Computed values

| Compound | Space group | Functional | Result | observed |
|---|---|---|---|---|
| monoclinic BaCO3 | - | DFT (r2SCAN) | pressure coefficient of the band gap dE_g/dP 24.5 meV/GPa; calculated change in band gap per unit volumetric strain -1.01 eV; calculated change in the smallest direct energy gap per unit volumetric strain -1.24 eV; K 41.1 GPa | BaCO3 (Pnma): bulk modulus 50.4 GPa (high-pressure X-ray diffraction) |
| Au2MgMnO6 | C2/c, no. 15 | r2SCAN+U | pressure coefficient of the band gap dE_g/dP -3.4 meV/GPa; calculated change in band gap per unit volumetric strain 0.27 eV; calculated change in the smallest direct energy gap per unit volumetric strain 0.19 eV; volume scaling exponent of the magnetic moment 0.21; K 78.6 GPa | - |
| As2MgS4 | C2/m, no. 12 | r2SCAN+rVV10 | pressure coefficient of the band gap dE_g/dP -71.5 meV/GPa; calculated change in band gap per unit volumetric strain 1.58 eV; calculated change in the smallest direct energy gap per unit volumetric strain 2.07 eV; K 22.1 GPa | - |
| LaO3Y | P21/m, no. 11 | DFT (r2SCAN) | pressure coefficient of the band gap dE_g/dP -34.6 meV/GPa; calculated change in band gap per unit volumetric strain 2.88 eV; calculated change in the smallest direct energy gap per unit volumetric strain 3.28 eV; K 83.3 GPa | - |
| NiSb2F12 | P-1 | r2SCAN+U+rVV10 | pressure coefficient of the band gap dE_g/dP -29.1 meV/GPa; calculated change in band gap per unit volumetric strain 0.85 eV; calculated change in the smallest direct energy gap per unit volumetric strain 0.98 eV; volume scaling exponent of the magnetic moment -0.02; K 29.2 GPa | - |
| Cs5AgO2Se | P4/mmm | r2SCAN+rVV10 | pressure coefficient of the band gap dE_g/dP -20.3 meV/GPa; calculated change in band gap per unit volumetric strain 0.46 eV; calculated change in the smallest direct energy gap per unit volumetric strain -0.56 eV; K 22.6 GPa | - |
| Cs2Pt3Se4 | Fmmm, no. 69 | r2SCAN+rVV10 | pressure coefficient of the band gap dE_g/dP -47.1 meV/GPa; calculated change in band gap per unit volumetric strain 1.12 eV; calculated change in the smallest direct energy gap per unit volumetric strain 2.39 eV; K 23.8 GPa | - |
| B2CaS4 | Cccm, no. 66 | DFT (r2SCAN) | pressure coefficient of the band gap dE_g/dP -41.9 meV/GPa; calculated change in band gap per unit volumetric strain 2.14 eV; calculated change in the smallest direct energy gap per unit volumetric strain 2.12 eV; K 51.1 GPa | - |
| CaHfS6Sc2 | R3, no. 146 | DFT (r2SCAN) | pressure coefficient of the band gap dE_g/dP -14.4 meV/GPa; calculated change in band gap per unit volumetric strain 1.14 eV; calculated change in the smallest direct energy gap per unit volumetric strain 1.14 eV; K 79.2 GPa | - |
| CuMgO4V | Cmcm, no. 63 | DFT (r2SCAN) | pressure coefficient of the band gap dE_g/dP 12.5 meV/GPa; calculated change in band gap per unit volumetric strain -1.62 eV; calculated change in the smallest direct energy gap per unit volumetric strain -2.04 eV; K 130 GPa | - |
| weberite-type Cd2O7Sb2 | - | DFT (r2SCAN) | pressure coefficient of the band gap dE_g/dP 44.0 meV/GPa; calculated change in band gap per unit volumetric strain -7.53 eV; calculated change in the smallest direct energy gap per unit volumetric strain -7.53 eV; K 171 GPa | - |
| BiCs3O3 | P213, no. 198 | r2SCAN+rVV10 | pressure coefficient of the band gap dE_g/dP 74.8 meV/GPa; calculated change in band gap per unit volumetric strain -1.59 eV; calculated change in the smallest direct energy gap per unit volumetric strain -1.48 eV; K 21.2 GPa | - |
| Cs2Mn3S4 | Ibam, no. 72 | r2SCAN+rVV10 | pressure coefficient of the band gap dE_g/dP -57.7 meV/GPa; calculated change in band gap per unit volumetric strain 1.86 eV; calculated change in the smallest direct energy gap per unit volumetric strain 1.93 eV; volume scaling exponent of the magnetic moment 0.21; K 32.2 GPa | - |
| RbSi | I41/acd, no. 142 | DFT (r2SCAN) | pressure coefficient of the band gap dE_g/dP 105 meV/GPa; calculated change in band gap per unit volumetric strain -1.80 eV; calculated change in the smallest direct energy gap per unit volumetric strain -2.08 eV; K 17.1 GPa | - |
| C4H10BClN2O | P-1, no. 2 | r2SCAN+rVV10 | pressure coefficient of the band gap dE_g/dP -148 meV/GPa; calculated change in band gap per unit volumetric strain 1.56 eV; calculated change in the smallest direct energy gap per unit volumetric strain 2.10 eV; K 10.6 GPa | - |
| AlMnSi | Pnma, no. 62 | DFT (r2SCAN) | pressure coefficient of the band gap dE_g/dP 2.2 meV/GPa; calculated change in band gap per unit volumetric strain -0.42 eV; calculated change in the smallest direct energy gap per unit volumetric strain -1.23 eV; K 191 GPa | - |
| Br3Tl | C2/m, no. 12 | r2SCAN+rVV10 | pressure coefficient of the band gap dE_g/dP -72.7 meV/GPa; calculated change in band gap per unit volumetric strain 1.03 eV; calculated change in the smallest direct energy gap per unit volumetric strain 1.21 eV; K 14.2 GPa | - |
| AsF7Pb | P-1, no. 2 | r2SCAN+rVV10 | pressure coefficient of the band gap dE_g/dP -65.8 meV/GPa; calculated change in band gap per unit volumetric strain 2.63 eV; calculated change in the smallest direct energy gap per unit volumetric strain 2.51 eV; K 39.9 GPa | - |
| CaSiF6·2H2O | P21/c, no. 14 | DFT (r2SCAN) | pressure coefficient of the band gap dE_g/dP 74.8 meV/GPa; calculated change in band gap per unit volumetric strain -3.26 eV; calculated change in the smallest direct energy gap per unit volumetric strain -3.13 eV; K 43.6 GPa | - |
| GaO6V2 | P42nm, no. 102 | r2SCAN+U | pressure coefficient of the band gap dE_g/dP -7.2 meV/GPa; calculated change in band gap per unit volumetric strain 1.63 eV; calculated change in the smallest direct energy gap per unit volumetric strain 2.12 eV; volume scaling exponent of the magnetic moment 0.73; K 228 GPa | - |
| C10H8N2O8 | P21/c | r2SCAN+rVV10 | pressure coefficient of the band gap dE_g/dP -81.6 meV/GPa; calculated change in band gap per unit volumetric strain 1.74 eV; calculated change in the smallest direct energy gap per unit volumetric strain 2.34 eV; K 21.3 GPa | - |
| K2PtSe2 | Immm | r2SCAN+rVV10 | pressure coefficient of the band gap dE_g/dP 20.0 meV/GPa; calculated change in band gap per unit volumetric strain -0.68 eV; calculated change in the smallest direct energy gap per unit volumetric strain -1.21 eV; K 34.0 GPa | - |
| C12H12Cu3N8 | P-1, no. 2 | r2SCAN+rVV10 | pressure coefficient of the band gap dE_g/dP -64.6 meV/GPa; calculated change in band gap per unit volumetric strain 1.00 eV; calculated change in the smallest direct energy gap per unit volumetric strain 1.15 eV; K 15.5 GPa | - |
| LiAlO2 | I41/amd | DFT (r2SCAN) | pressure coefficient of the band gap dE_g/dP 67.9 meV/GPa; calculated change in band gap per unit volumetric strain -11.3 eV; calculated change in the smallest direct energy gap per unit volumetric strain -11.1 eV; K 166 GPa | - |